Computed values

Al7Si2N9 (Pnma) by r2SCAN meta-GGA -> atomic volume 10.7 A^3/atom
Lu3GaZr2F20 (No. 15) by r2SCAN meta-GGA -> atomic volume 14.9 A^3/atom
Heusler Co2MnGe by r2SCAN meta-GGA -> atomic volume 11.5 A^3/atom
Te (No. 141) by GGA-PBE -> atomic volume 32.2 A^3/atom [experimental value: Te (P3121): volume = 33.99 Å³/atom (diffraction)]
Ge3C (No. 115) by GFN1-xTB (tight binding) -> atomic volume 18.3 A^3/atom
Li3Al2 (No. 166) by PET-OMat-S (machine-learned potential) -> atomic volume 16.1 A^3/atom
berndtite (SnS2) (No. 164) by PET-MAD-S 1.6+D3(BJ) (machine-learned potential) -> atomic volume 22.9 A^3/atom
Ag4I3Cl (Pm-3m) by r2SCAN+rVV10 -> atomic volume 26.3 A^3/atom
PtAu (No. 129), 2:2 superlattice by GGA-PBE -> atomic volume 16.7 A^3/atom
ZnCN2 (No. 122) by r2SCAN+rVV10 -> atomic volume 12.8 A^3/atom [experimental value: volume = 13.16 Å³/atom (293 K, diffraction)]
K2SrBe2H8 (No. 166) by r2SCAN+rVV10 -> atomic volume 12.2 A^3/atom
Cs2PaF7 (P63mc) by r2SCAN meta-GGA -> atomic volume 20.9 A^3/atom [experimental value: Cs2PaF7 (C2/c): volume = 18.07 Å³/atom (100 K, diffraction)]
LiYCu4 (No. 216) by GGA-PBEsol -> atomic volume 14.5 A^3/atom
KCaF3 (Pnma) by r2SCAN+rVV10 -> atomic volume 16.3 A^3/atom
KScO2 (No. 166) by r2SCAN+rVV10 -> atomic volume 13.5 A^3/atom
MnNiBe2 (No. 225) by r2SCAN meta-GGA -> atomic volume 9.6 A^3/atom